Computed values

Compound; Symmetry; experimental value; Functional; Remark; Heat of formation [eV per atom]
BeCdTe2; I-42d, #122; -; r²SCAN; -; -0.49
BiPbS2Br; P21/m, #11; -; r2SCAN+rVV10; -; -0.60
LaAuAg; I4mm; -; PBEsol; -; -0.49
RbCaMnCl5; C2/c; -; r2SCAN+U+rVV10; -; -2.18
KNaBaO2; P21/m; -; r2SCAN+rVV10; -; -1.88
ordered In0.2Al0.8Sb; R3m, #160; -; PET-OMat-S (machine-learned potential); -; -0.13
CsH2PO4; P21/m; formation enthalpy = -374 kcal/mol (298 K); r²SCAN; -; -1.96
K3PaPu2S6; C2/m; -; r2SCAN+rVV10; -; -1.92
Al2Rh4FeMg; P4/mmm, #123; -; r²SCAN; -; -0.83
Sc2O2Se; P-3m1, #164; -; SevenNet-l3i5 (machine-learned potential); -; -2.92
Hf2AgCu3S4Se2; P1, #1; -; PBEsol; -; -0.68
Ag2SeI4; I4/m, #87; -; WC; doubtful: it includes the strain energy of another functional's geometry; -0.24
TlBaNpS4; I4mm; -; r2SCAN+rVV10; -; -1.50
Mn2Ba4As2Te3; I4/mmm, #139; -; r2SCAN+rVV10; -; -1.53
V2AlO6; P21, #4; -; r2SCAN+U; -; -2.64
GeHfO4; Amm2, #38; -; MACE-MPA-0 (machine-learned potential); -; -2.63
Li3CoMnO5; C2/m; -; r2SCAN+U; -; -1.98
BaSrYNbO6; F-43m; -; r²SCAN; -; -3.35
Bi2Au2Ba; P21/m, #11; -; PBEsol; -; -0.54
TaRb2SCl5; I4mm, #107; -; rSCAN; doubtful: it includes the strain energy of another functional's geometry; -1.86
M'-YTaO4; P2/c; formation enthalpy = -2067 kJ/mol (M' monoclinic, powder, 298 K, oxide melt solution calorimetry with literature oxide enthalpies); HSE06; -; -3.45
Y12Al7P; I4/mcm; -; r²SCAN; -; -0.54
AuCu; P-6m2; AuCu (phase not stated): formation enthalpy = -4.46 kcal/mol (298.15 K); LDA; -; 0.05
monoclinic WNb12O33; -; -; r²SCAN; -; -2.84